First-principles data

According to DFT (PBEsol), SrNa (Pm-3m) has an electron-phonon coupling parameter of 0.130 and an average distance an electron travels between collisions at room temperature of 25.97 nm.
At the DFT (r2SCAN) level, AgAlCuTa (#99) (remark: doubtful) shows an electron-phonon coupling parameter of 0.195.
When Pt (Fm-3m) is measured, the electron–phonon coupling constant is 0.6 (empirical, from tunnelling, Tc and specific heat). According to DFT (r2SCAN), Pt (Fm-3m) (remark: doubtful) has an electron-phonon coupling parameter of 0.686.
According to DFT (r2SCAN), L12 Pt3Sc (#221) has an electron-phonon coupling parameter of 0.333 and an average distance an electron travels between collisions at room temperature of 8.700 nm.
According to DFT (r2SCAN), B2 AlCo has an electron-phonon coupling parameter of 0.056 and an average distance an electron travels between collisions at room temperature of 86.01 nm.
According to DFT (PBEsol), Cu3Ni (#47) has an electron-phonon coupling parameter of 0.091 and an average distance an electron travels between collisions at room temperature of 31.39 nm.
According to DFT (r2SCAN), PtIn2 (Fm-3m) has an electron-phonon coupling parameter of 0.330 and an average distance an electron travels between collisions at room temperature of 17.69 nm.
At the DFT (r2SCAN) level, 3R-CaSi2 (R-3m) (+2.4% uniaxial strain along [1-100]) (remark: doubtful) shows an electron-phonon coupling parameter of 0.148 and an average distance an electron travels between collisions at room temperature of 16.67 nm.
As measured, InTe (cubic rocksalt, Fm-3m) at ambient pressure has an electron–phonon coupling constant of 0.63 (by McMillan's formula, specific heat with McMillan formula). At the DFT (PBEsol) level, InTe (#225) (pressure: 6 GPa) shows an electron-phonon coupling parameter of 0.460 and an average distance an electron travels between collisions at room temperature of 10.44 nm.
At the DFT (PBEsol) level, B2 HfRu (#221) shows an electron-phonon coupling parameter of 0.115 and an average distance an electron travels between collisions at room temperature of 47.14 nm.
At the DFT (PBEsol) level, MoW7 (Im-3m) (remark: doubtful: the k-mesh, or the interpolation on it, may be too coarse) shows an electron-phonon coupling parameter of 0.327 and an average distance an electron travels between collisions at room temperature of 15.66 nm.
According to DFT (r2SCAN), NiAs-type PV (remark: doubtful) has an electron-phonon coupling parameter of 0.273.
At the DFT (PBEsol) level, Mo2TaTi (#10) (in the TaWMo2 lattice) shows an electron-phonon coupling parameter of 0.838 and an average distance an electron travels between collisions at room temperature of 3.691 nm.
According to DFT (PBEsol), IrMoPtW (#25) (in the WMoIrCu lattice) has an electron-phonon coupling parameter of 0.264 and an average distance an electron travels between collisions at room temperature of 11.15 nm.
According to DFT (PBEsol), AlB2-type B2Zr (uniaxial [11-20] strain of +0.8%) has an electron-phonon coupling parameter of 0.116 and an average distance an electron travels between collisions at room temperature of 50.04 nm.
According to DFT (PBEsol), RuTaTiW (#216) (in the TaWMoRu lattice) has an electron-phonon coupling parameter of 0.243 and an average distance an electron travels between collisions at room temperature of 13.68 nm.